DFT results

PET-OMAD-S (machine-learned potential) gives ordered Si0.125Ge0.875 (P-43m, no. 215) a mean linear thermal expansivity at 300 K of 5.409 10⁻⁶/K, a heat-capacity-weighted average of the mode Grüneisen parameters at 300 K of 0.645, a Cp (300 K) of 22.87 J/(mol K) and a S_298.15 of 31.04 J/(mol K).
PET-OMAD-S (machine-learned potential) gives CuAgIn2Te4 (I-4) a mean linear thermal expansivity at 300 K of 4.946 10⁻⁶/K, a heat-capacity-weighted average of the mode Grüneisen parameters at 300 K of 0.529, a Cp (300 K) of 194.48 J/(mol K) and a S_298.15 of 366.56 J/(mol K).
DFT-PBEsol gives AlB2-type magnesium diboride (MgB2) a mean linear thermal expansivity at 300 K of 8.208 10⁻⁶/K, a heat-capacity-weighted average of the mode Grüneisen parameters at 300 K of 1.272, a Cp (300 K) of 49.35 J/(mol K) and a S_298.15 of 34.38 J/(mol K). Measurements on it find a linear thermal expansion coefficient of 8.1 10⁻⁶/K, a heat capacity of 11.43 cal/(mol K) (293 K) and a standard entropy of 8.6 cal/(mol K) (298 K).
PET-OMAD-S (machine-learned potential) gives B1 scandium monosulfide (ScS) a mean linear thermal expansivity at 300 K of 10.26 10⁻⁶/K, a heat-capacity-weighted average of the mode Grüneisen parameters at 300 K of 1.493, a Cp (300 K) of 45.02 J/(mol K) and a S_298.15 of 50.40 J/(mol K).
PET-OMAD-S (machine-learned potential) gives rock-salt silver bromide (AgBr) a mean linear thermal expansivity at 300 K of 27.15 10⁻⁶/K, a heat-capacity-weighted average of the mode Grüneisen parameters at 300 K of 2.299, a Cp (300 K) of 52.00 J/(mol K) and a S_298.15 of 105.86 J/(mol K). Measurements on it find a linear thermal expansion coefficient of 34.3 10⁻⁶/K (300 K), a Grüneisen parameter of 2.28 (derived from expansion, compressibility and heat capacity), a heat capacity of 52.4 J/(mol K) (298.15 K, evaluated compilation) and a standard entropy of 107.1 J/(mol K) (298.15 K, evaluated compilation).
DFT-PBEsol predicts that Pt3Ga (I4/mcm) has a mean linear thermal expansivity at 300 K of 9.476 10⁻⁶/K, a heat-capacity-weighted average of the mode Grüneisen parameters at 300 K of 2.547, a Cp (300 K) of 99.84 J/(mol K) and a S_298.15 of 159.84 J/(mol K).
DFT-PBEsol gives Nb6SnSb (Pm-3) a mean linear thermal expansivity at 300 K of 7.052 10⁻⁶/K, a heat-capacity-weighted average of the mode Grüneisen parameters at 300 K of 1.736, a Cp (300 K) of 196.16 J/(mol K) and a S_298.15 of 265.44 J/(mol K).
DFT-PBEsol gives rock-salt rubidium iodide (RbI) (Fm-3m, no. 225) a mean linear thermal expansivity at 300 K of 40.77 10⁻⁶/K, a heat-capacity-weighted average of the mode Grüneisen parameters at 300 K of 1.600, a Cp (300 K) of 52.46 J/(mol K) and a S_298.15 of 118.10 J/(mol K). When it is measured, the linear thermal expansion coefficient is 41.5 10⁻⁶/K (300 K), the Grüneisen parameter is 1.51 (NaCl structure, 298 K, thermal expansion data), the heat capacity is 12.5 cal/(mol K) (298 K) and the standard entropy is 118 J/(mol K) (cubic, 298 K).
PET-OMAD-S (machine-learned potential) gives ordered Li2Se0.5S0.5 (P4/mmm, no. 123) a mean linear thermal expansivity at 300 K of 28.08 10⁻⁶/K, a heat-capacity-weighted average of the mode Grüneisen parameters at 300 K of 1.454, a Cp (300 K) of 66.54 J/(mol K) and a S_298.15 of 68.58 J/(mol K).
DFT-PBE predicts that MgO (Fm-3m) (at 4.5 GPa) has a mean linear thermal expansivity at 300 K of 9.863 10⁻⁶/K, a heat-capacity-weighted average of the mode Grüneisen parameters at 300 K of 1.543, a Cp (300 K) of 37.30 J/(mol K) and a S_298.15 of 26.92 J/(mol K). Experimentally, MgO (Fm-3m) at ambient pressure has a linear thermal expansion coefficient of 13.5 10⁻⁶/K (average), a Grüneisen parameter of 1.52 (thermodynamic properties analysis), a heat capacity of 37 J/(mol K) and a standard entropy of 6.4 cal/(mol K) (298 K, low-temperature heat capacity).
PET-OMAD-S (machine-learned potential) gives rhombohedral lithium niobate (LiNbO3) (R3c, no. 161) a mean linear thermal expansivity at 300 K of 11.03 10⁻⁶/K, a heat-capacity-weighted average of the mode Grüneisen parameters at 300 K of 1.209, a Cp (300 K) of 97.05 J/(mol K) and a S_298.15 of 88.85 J/(mol K). Experiment gives it a linear thermal expansion coefficient of 10 10⁻⁶/K (273 to 673 K, mean linear coefficient), a heat capacity of 94.5 J/(mol K) (300 K) and a standard entropy of 85.4 J/(mol K) (hexagonal, 298 K).
DFT-PBEsol predicts that B1 lithium hydride (LiH) (remark: doubtful) has a mean linear thermal expansivity at 300 K of 27.73 10⁻⁶/K, a heat-capacity-weighted average of the mode Grüneisen parameters at 300 K of 1.089, a Cp (300 K) of 27.58 J/(mol K) and a S_298.15 of 18.198 J/(mol K). Experiment gives it a linear thermal expansion coefficient of 36 10⁻⁶/K (NaCl type), a heat capacity of 27.9 J/(mol K) (298.15 K) and a standard entropy of 20 J/(mol K) (cubic).
PET-OMAD-S (machine-learned potential) gives CrW3 (Fm-3m) a mean linear thermal expansivity at 300 K of 5.524 10⁻⁶/K, a heat-capacity-weighted average of the mode Grüneisen parameters at 300 K of 1.752, a Cp (300 K) of 94.72 J/(mol K) and a S_298.15 of 126.56 J/(mol K).
DFT-PBEsol predicts that Hf2CN (P4/mmm, no. 123) has a mean linear thermal expansivity at 300 K of 5.621 10⁻⁶/K, a heat-capacity-weighted average of the mode Grüneisen parameters at 300 K of 1.706, a Cp (300 K) of 77.56 J/(mol K) and a S_298.15 of 81.32 J/(mol K).
DFT-PBE gives rock-salt potassium bromide (KBr) a mean linear thermal expansivity at 300 K of 43.70 10⁻⁶/K, a heat-capacity-weighted average of the mode Grüneisen parameters at 300 K of 1.636, a Cp (300 K) of 52.32 J/(mol K) and a S_298.15 of 99.34 J/(mol K). As measured, it has a linear thermal expansion coefficient of 38 10⁻⁶/K (rock-salt, 300 K), a Grüneisen parameter of 1.43 (adiabatic decompression), a heat capacity of 51.8 J/(mol K) (273 K) and a standard entropy of 95.9 J/(mol K) (cubic, 298 K).
DFT-PBEsol gives antifluorite lithium selenide (Li2Se) a mean linear thermal expansivity at 300 K of 23.23 10⁻⁶/K, a heat-capacity-weighted average of the mode Grüneisen parameters at 300 K of 1.201, a Cp (300 K) of 66.75 J/(mol K) and a S_298.15 of 75.03 J/(mol K). In experiments on it, the heat capacity is 71.47 J/(mol K) (298.15 K) and the standard entropy is 71.2 J/(mol K) (298 K).
DFT-PBEsol predicts that B2 CoAl (Pm-3m) has a mean linear thermal expansivity at 300 K of 9.053 10⁻⁶/K, a heat-capacity-weighted average of the mode Grüneisen parameters at 300 K of 1.663, a Cp (300 K) of 43.82 J/(mol K) and a S_298.15 of 41.98 J/(mol K). In the lab, it shows a standard entropy of 54.4 J/(mol K) (cubic, 298 K).
PET-OMAD-S (machine-learned potential) predicts that CdAlGaS4 (I-4) has a mean linear thermal expansivity at 300 K of 8.343 10⁻⁶/K, a heat-capacity-weighted average of the mode Grüneisen parameters at 300 K of 0.615, a Cp (300 K) of 155.05 J/(mol K) and a S_298.15 of 203.07 J/(mol K).
PET-OMAD-S (machine-learned potential) gives AgInTe2 (silver indium telluride) (I-42d, no. 122) a mean linear thermal expansivity at 300 K of 11.06 10⁻⁶/K, a heat-capacity-weighted average of the mode Grüneisen parameters at 300 K of 1.088, a Cp (300 K) of 98.32 J/(mol K) and a S_298.15 of 188.36 J/(mol K). In experiments on AgInTe2 (I-42d), the linear thermal expansion coefficient is 4.3 10⁻⁶/K (chalcopyrite, polycrystal).
DFT-PBEsol gives ordered Zn0.25Hg0.75S (P-43m, no. 215) a mean linear thermal expansivity at 300 K of 4.460 10⁻⁶/K, a heat-capacity-weighted average of the mode Grüneisen parameters at 300 K of 0.531, a Cp (300 K) of 46.60 J/(mol K) and a S_298.15 of 80.00 J/(mol K).
DFT-PBEsol predicts that rock-salt yttrium antimonide (YSb) (Fm-3m, no. 225) has a mean linear thermal expansivity at 300 K of 10.76 10⁻⁶/K, a heat-capacity-weighted average of the mode Grüneisen parameters at 300 K of 1.501, a Cp (300 K) of 49.18 J/(mol K) and a S_298.15 of 77.86 J/(mol K).
PET-OMAD-S (machine-learned potential) gives YHg (Pm-3m) a mean linear thermal expansivity at 300 K of 16.45 10⁻⁶/K, a heat-capacity-weighted average of the mode Grüneisen parameters at 300 K of 1.998, a Cp (300 K) of 50.54 J/(mol K) and a S_298.15 of 100.10 J/(mol K).
PET-OMAD-S (machine-learned potential) predicts that Ag (silver) has a mean linear thermal expansivity at 300 K of 17.00 10⁻⁶/K, a heat-capacity-weighted average of the mode Grüneisen parameters at 300 K of 2.364, a Cp (300 K) of 25.12 J/(mol K) and a S_298.15 of 40.65 J/(mol K). In experiments on it, the linear thermal expansion coefficient is 19.3 10⁻⁶/K (273 to 373 K), the Grüneisen parameter is 2.4 (fcc, 298 K, from expansion, compressibility and heat capacity), the heat capacity is 25.35 J/(mol K) (fcc, 298 K) and the standard entropy is 42.6 J/(mol K) (fcc, 298 K).
DFT-PBEsol gives KH (Fm-3m) (remark: doubtful) a mean linear thermal expansivity at 300 K of 34.30 10⁻⁶/K, a heat-capacity-weighted average of the mode Grüneisen parameters at 300 K of 1.099, a Cp (300 K) of 38.76 J/(mol K) and a S_298.15 of 49.76 J/(mol K). Measurements on it find a linear thermal expansion coefficient of 39 10⁻⁶/K (293 to 673 K) and a heat capacity of 37.91 J/(mol K).